Crystal & Symmetry & System & Theory & Remark & Calculated band gap [eV] & expt. \\
\hline
C4H12Pb & Pnma, No. 62 & - & HISS & - & 5.88 & - \\
AgScS2 & C2/m & - & HSE06 & - & 2.02 & - \\
CdAlAsSe & R3m, No. 160 & - & HSE06 & - & 2.01 & - \\
MgLa2SiSe6 & R-3, No. 148 & - & HSE06 & - & 1.25 & - \\
CsCmNb2O7 & Pmc21, No. 26 & - & r2SCAN & - & 2.29 & - \\
Sr2LaTaO6 & R-3, No. 148 & - & DD-r²SCANH & - & 6.05 & - \\
K2CaTiO4 & Pmn21, No. 31 & - & HSE06 & - & 5.03 & - \\
Mo7Cu & P4/mmm & on the lattice of Mo7Ag & mBEEF & - & 0.00 & - \\
LaBe3P3 & Pnma, No. 62 & - & HSE06 & - & 0.00 & - \\
CaSn2Sb2 & Cmcm, No. 63 & - & HSE06 & - & 0.00 & - \\
Mn2FeGa & P4/mmm & - & vdW-DF & - & 0.00 & - \\
Al2CO & R-3m, No. 166 & - & HSE06 & - & 1.76 & - \\
K4CuV5O15Cl & P4 & - & HSE06 & - & 2.31 & - \\
TiPd15Sn4 & P4/mmm, No. 123 & - & r2SCAN & - & 0.00 & - \\
Bi2Se2ICl & P3m1 & - & LDA & - & 0.68 & - \\
BaAg2PbCl6 & R3, No. 146 & - & HSE06 & - & 3.98 & - \\
K2HgNpCl6 & R3 & - & HSE06 & - & 2.55 & - \\
Ag3PuBr8 & R-3m, No. 166 & - & HSE06 & - & 0.00 & - \\
ordered In0.75Ga0.25P & P-43m, No. 215 & - & BEEF-vdW & - & 0.61 & In0.75Ga0.25P (P63mc): band gap = 1.6 eV (nanostructure, 10 K, photoluminescence assigned to band-to-band emission) \\
BaZnCm2O5 & I4/mcm & - & HSE06 & - & 4.48 & - \\
In5AtBr4 & C2/m & - & HSE06 & - & 1.12 & - \\
C9H5F3MoO3 & P1, No. 1 & at 8 GPa & HSE06+D3(BJ) & - & 4.26 & - \\
Sr2Ni12Ge7 & P-6, No. 174 & - & HSE06 & - & 0.00 & - \\
CaO & - & +1.6% uniaxial strain along [110] & TPSSh & - & 4.65 & unstrained CaO (Fm-3m): band gap = 7.03 eV \\
MgInSn3 & Ama2 & - & HSE06 & - & 0.00 & - \\
K3TcO2(CN)4 & P-1 & - & HSE06 & - & 3.90 & - \\
Au4In & I4/m, No. 87 & - & AM05 & - & 0.00 & - \\
Th11O12Te10 & I4/mmm, No. 139 & - & r²SCAN+rVV10 & - & 0.64 & - \\
C28H18N4O8Zn2 & P-1 & - & HSE06 & - & 4.03 & - \\
AgGaSeS & I212121 & - & HSE06 & - & 1.83 & AgGaSeS (alloy, I-42d): band gap = 2.33 eV (nanostructure, UV-vis absorption edge extrapolation) \\
C6N6O3 & P21, No. 4 & at 4 GPa & HSE06+D3 & doubtful: it relaxed to a cell whose proportions differ from the given one's by over 8% & 3.62 & - \\
chalcopyrite BeGeP2 & - & - & r²SCANh & - & 1.64 & - \\